Simulation summary

ordered InSb0.25P0.75 (P-43m) by PBEsol -> atomic volume 27.6 Å³ per atom
arsenolamprite (As), freestanding sheet, 2 ML by r2SCAN+D4 -> calculated electronic band gap 0.61 eV [measured: bulk As (orthorhombic, Cmce): band gap 0.3 eV (approximate, electrical gap, conductivity vs temperature)]
scheelite-type AsLuO4 by r²SCAN -> formation energy -2.57 eV/atom
BaIrN (P4/mmm) by r2SCAN+D3 -> density 8.94 g/cc, decomposition energy (negative if stable) -147 meV/atom, electronic DOS g(EF) 0.29 per eV per atom
Ge2Li3MgPd2 (R-3m) by r²SCAN -> minimum plasma frequency over polarization directions 4.86 eV, solar absorptance αs (flat surface) 38 %, plasmonic quality factor −ε1/ε2 at 633 nm 1.14, optical reflectance for 633 nm light 59 %, T_vis (daylight, 10 nm thick film) 64 %, variation of reflectance R with polarisation at 633 nm 29 points
Rh2ThZn2 (I4/mmm) by PBE -> formation energy -0.55 eV/atom
D022-Ga3Ti by PBEsol -> θD from the mean sound velocity 457.6 K
MoO2Br2 (Fmm2) by optB86b-vdW -> calculated smallest direct gap 1.39 eV
NO2Tl (Amm2) by r2SCAN+rVV10 -> density 6.44 g/cc, decomposition energy (negative if stable) 165 meV/atom, cohesive energy 3.67 eV/atom [measured: NO2Tl (Pm-3m): density 5.7 g/cm³ (298 K)]
Ga2SeS2 (Imm2) by HSE06 -> calculated smallest direct gap 1.84 eV
Gd2CoAl3 (P63/mmc) by r²SCAN -> compression modulus 79 GPa
wurtzite BN by PBEsol -> lowest optical phonon frequency at Γ (imaginary shown as negative) 468.0 cm⁻¹, Tr(κL)/3 at 300 K 714.3 W m⁻¹ K⁻¹, lattice thermal conductivity perpendicular to the c axis at 300 K 728.6 W m⁻¹ K⁻¹, phonon thermal conductivity along the c-axis at 300 K 685.8 W m⁻¹ K⁻¹, average κL at 300 K (isotopically pure) 1329 W m⁻¹ K⁻¹ [measured: BN (cubic, F-43m): thermal conductivity 749 W/(m K) (300 K); BN (hexagonal (α-BN), P63/mmc): thermal conductivity 2.9 W/(m K) (along c); BN (hexagonal, P63/mmc): thermal conductivity 400 W/(m K) (in the basal plane, 298 K, bulk, approximate)]
Ga-I by optB88-vdW -> calculated electronic band gap 0.00 eV [measured: band gap 0 eV (a metal, no gap)]
Cd3GaSb3 (Pna21) by r2SCAN+rVV10 -> density 6.28 g/cc, decomposition energy (negative if stable) 111 meV/atom, cohesive energy 2.20 eV/atom, electronic DOS g(EF) 0.03 per eV per atom
CHfNNb (P4/mmm) by r²SCAN -> compression modulus 292 GPa
epsilon-GaTe, freestanding sheet, 1L by PET-OMat-S+D3(BJ) (machine-learned potential) -> cleavage energy 0.30 J m⁻²
BiPdSe (P213) by r2SCAN with the coupling to phonons -> linear specific heat coefficient at the r2SCAN level 4.88 mJ/(mol K²)
löllingite (As2Fe), Co-on-Fe substitution (Co_{Fe}), substituted fraction x = 1/8 by PBEsol -> a-axis lattice constant 5.232 Å, lattice parameter b 5.900 Å, lattice parameter c 2.857 Å, average bond length at the dopant site (6 nearest neighbors) 2.351 Å, change in cell volume per atom 0.270 %
PtSbSm (P63mc) by r²SCAN -> density 10.98 g/cc, decomposition energy (negative if stable) 81 meV/atom, electronic DOS g(EF) 0.24 per eV per atom
hcp Pb (P63/mmc), (0001) surface, 11.9 Å film by PBE -> mean nearest-neighbour distance 3.440 Å, z_max − z_min of the slab's atomic positions 8.723 Å, shortest interatomic distance 3.440 Å
ordered LiIn0.5Ga0.5 (F-43m) by PBE -> magnetic moment per atom 0.00 μ_B/atom
AlAs2In2Sb (I-4m2) by PET-OMAD-S (machine-learned potential) -> formation energy -0.20 eV/atom
F6OSi2 (R-3) by r²SCAN -> atomic volume 14.0 Å³ per atom
Fe2SnS4 (I4) by r²SCAN -> density 3.74 g/cc, decomposition energy (negative if stable) 56 meV/atom, cohesive energy 3.96 eV/atom [measured: Fe2SnS4 (distorted inverse spinel, I41/a): density 4.32 g/cm³ (single crystal, X-ray density, X-ray diffraction)]